Computed values

Calculations on Au3Nb2Ta4C3 (C2/c, #15) with DFT-r2SCAN yield a mean atomic volume of 14.8 Å^3/atom.

With DFT-r2SCAN, we obtain for Zr3Mo (P4/nmm) a mean atomic volume of 21.0 Å^3/atom.

Calculations on AgAuPtTi (I-4m2, #119) with DFT-PBEsol yield a mean atomic volume of 15.7 Å^3/atom.

With PET-OMat-S (machine-learned potential), we obtain for ZrHfO4 (C2/m, #12) a mean atomic volume of 14.4 Å^3/atom.

Calculations on In4NAs3 (Amm2) (-0.75% biaxial strain in the (001) plane) with DFT-PBEsol yield a mean atomic volume of 24.4 Å^3/atom.

With DFT-r2SCAN, we obtain for Al3Cu2Mn2 (Cmmm, #65) a mean atomic volume of 13.5 Å^3/atom.

In experiments on SrC2O2N2 (R3c), the volume is 12.28 Å³/atom (diffraction). With DFT-r2SCAN, we obtain for SrC2O2N2 (R3c, #161) a mean atomic volume of 12.2 Å^3/atom.

With DFT-r2SCAN, we obtain for Ta4PuS8 (C2/m, #12) a mean atomic volume of 21.3 Å^3/atom.

Calculations on Li2BaSe2 (I4/mmm) with MACE-MPA-0 (machine-learned potential) yield a mean atomic volume of 23.5 Å^3/atom.

Calculations on TaTiBa2O6 (Immm, #71) with r2SCAN+U yield a mean atomic volume of 13.6 Å^3/atom.

Calculations on RuPt (R-3m, #166) with OFR2 yield a mean atomic volume of 14.2 Å^3/atom.

With DFT-r2SCAN, we obtain for Np3YK4O12 (Im-3m, #229) a mean atomic volume of 15.5 Å^3/atom.